{"compound": "monoclinic Rb₃U₂NpSe₆", "space_group": "C2/m", "method": "r2SCAN+rVV10", "V/N [Å^3/atom]": 32.1}
{"compound": "orthorhombic Cu₇As", "space_group": "Pmmn", "method": "r2SCAN+rVV10", "V/N [Å^3/atom]": 12.5}
{"compound": "tetragonal MnNi₉Si₂", "space_group": "P4/mmm", "method": "r2SCAN + SOC", "spin magnetization [T]": 0.61}
{"compound": "A15 triniobium aluminide", "space_group": "Pm3̄n", "system": "-1.5% uniaxial strain along [001]", "observed": "unstrained Nb3Al (Pm-3n): band gap = 0 eV (a metal, no gap)", "method": "HISS", "theoretical energy band gap [eV]": 0.00}
{"compound": "KAg2SbS4", "space_group": "I-42m", "system": "neutral Sb vacancy, Sb-rich", "method": "r2SCAN+rVV10", "remark": "ends as S on Sb's site beside a vacancy of S", "E_f (unrelaxed) [eV]": 6.06, "total magnetic moment change ΔM [μ_B]": 1}
{"compound": "Ni2Ir", "space_group": "Cmcm", "method": "r2SCAN", "bulk modulus B [GPa]": 239}
{"compound": "2H-WSe2", "space_group": "P63/mmc", "system": "P on Se's site next to Ta on W's site", "method": "HSE06", "acceptor ionization energy (−1/0) [eV]": 0.19, "(−1/0) thermodynamic transition level below the conduction band edge [eV]": 1.26, "(−2/−1) thermodynamic transition level above the valence band edge [eV]": 0.64, "(−2/−1) thermodynamic transition level below the conduction band edge [eV]": 0.81}
{"compound": "Ti2GeO6", "space_group": "P42/mnm", "method": "r2SCAN+U", "theoretical minimum vertical gap between the valence and conduction bands [eV]": 1.96}
{"compound": "Fd-3m YPt2(111) on P63/mmc Tl(0001)", "method": "r2SCAN+rVV10", "work of separation (WoS) [J/m^2]": 1.93, "shortest interfacial contact distance [Å]": 2.77, "work function difference (YPt₂ minus Tl) [eV]": 1.28}
{"compound": "cubic perovskite SrFeO3", "space_group": "Pm-3m", "system": "+3% uniaxial strain along [001]", "method": "MACE-MPA-0 (machine-learned potential)", "lowest Γ-point phonon frequency excluding acoustic modes (imaginary reported as negative) [cm^-1]": 117.2}
{"compound": "MgBe2As2", "space_group": "P-3m1", "method": "r2SCAN + SOC", "remark": "The undoped crystal's own electrons and holes change the coefficient by 10 μV/K or more up to 10¹⁸ per cm³ at 900 K, and the second set's often at heavier doping and lower temperature too. Those values hang on the gap, and on giving electrons and holes the same relaxation time. r2SCAN usually makes a gap too narrow. HSE06 gives these bands a gap of 0.84 eV", "undoped conductivity σ divided by scattering time τ at 600 K [×10¹⁸ per Ω m s]": 0.0026, "undoped conductivity σ divided by scattering time τ at 900 K [×10¹⁸ per Ω m s]": 0.058}
{"compound": "ThCo2Ga3", "space_group": "P6/mmm", "method": "r2SCAN, for the best-conducting or the mean polarisation", "remark": "above a zero of ε1 at 1.37 eV that is too damped to count", "E_pl of the lowest plasmon mode (best-conducting or average polarization) [eV]": 15.07}
{"compound": "orthorhombic DyAl", "space_group": "Pbcm", "method": "r2SCAN", "plasma frequency [eV]": 2.3, "⟨v_F²⟩^(1/2) [×10⁶ m/s]": 0.30, "total DOS at the Fermi level (both spins) [per eV per atom]": 0.52, "EPC constant λ": 0.31, "λ_tr": 0.32, "energy below which phonons contribute 50% of the transport coupling constant λ_tr [meV]": 12}
{"compound": "Fe2NiTe2", "space_group": "Ibam", "system": "sheet, 2 layers", "method": "r2SCAN+D3(BJ)", "cleavage energy E_cl [J/m^2]": 0.44}
{"compound": "hexagonal W₃Se₄S₂", "space_group": "P6̄m2", "method": "r2SCAN", "Kurtz–Perry effective second-harmonic generation coefficient d_KP [pm/V]": 3.85, "maximum second-order NLO coefficient d for co-polarized fundamental and SH waves [pm/V]": 5.58, "Miller's delta [pm/V]": 0.004}
{"compound": "tetragonal Sc₂InGa", "space_group": "P4/mmm", "method": "r2SCAN", "heat of formation [eV/atom]": -0.59}
{"compound": "monoclinic PdSe₂O₅", "space_group": "C2/c", "method": "HSE06", "electronic contribution to the dielectric constant": 3.89, "refractive index": 1.97, "Δn": 0.100, "sub-bandgap reflectance": 0.107, "electronic polarizability α_e [Å³ per formula unit]": 13.4}
{"compound": "orthorhombic LaRu₂GeC", "space_group": "Cmcm", "method": "r2SCAN", "absolute value of eQV_zz/h at the ruthenium nucleus [MHz]": 67.3, "highest nuclear quadrupole resonance frequency of ruthenium [MHz]": 18.9, "electric field gradient V_zz at Ge [×10²¹ V/m²]": 2.49, "η_Q(Ge)": 0.47, "absolute value of eQV_zz/h at the germanium nucleus [MHz]": 11.8, "highest nuclear quadrupole resonance frequency of germanium [MHz]": 1.93}
{"compound": "FeRh₂Al₈", "system": "thin film exposing the (001) face, about 11 Å thick (on the ordered crystal's own axes)", "method": "SCAN+rVV10", "remark": "not the ground state", "net spin moment [μB/atom]": 0.09}
{"compound": "orthorhombic ZrNiB₄", "space_group": "Cmmm", "method": "PBEsol", "heat of formation [eV/atom]": -0.63}
{"compound": "InAsTe3", "space_group": "P21/m", "system": "electrons", "method": "HSE06 + SOC", "thermoelectric power (TEP) at 900 K with doping of 1e+18 per cubic centimetre [μV/K]": -91, "thermoelectric power (TEP) at 900 K with doping of 1e+19 per cubic centimetre [μV/K]": -104, "thermoelectric power (TEP) at 900 K with doping of 1e+20 per cubic centimetre [μV/K]": -141}
{"compound": "rhombohedral perovskite potassium niobate", "system": "+3% uniaxial strain along [11-20]", "observed": "unstrained KNbO3 (P4mm): volume = 12.98 Å³/atom (diffraction)", "method": "r2SCAN", "V/N [Å^3/atom]": 13.2}
{"compound": "monoclinic C₁₈H₈N₄Se₂", "space_group": "C2/m", "system": "at 1 GPa", "method": "HSE06+D3(BJ)", "theoretical energy band gap [eV]": 0.00}
{"compound": "NaCa3RuO6", "space_group": "R-3c", "system": "(11-20) surface", "method": "r2SCAN", "γ_surf [J/m^2]": 1.04}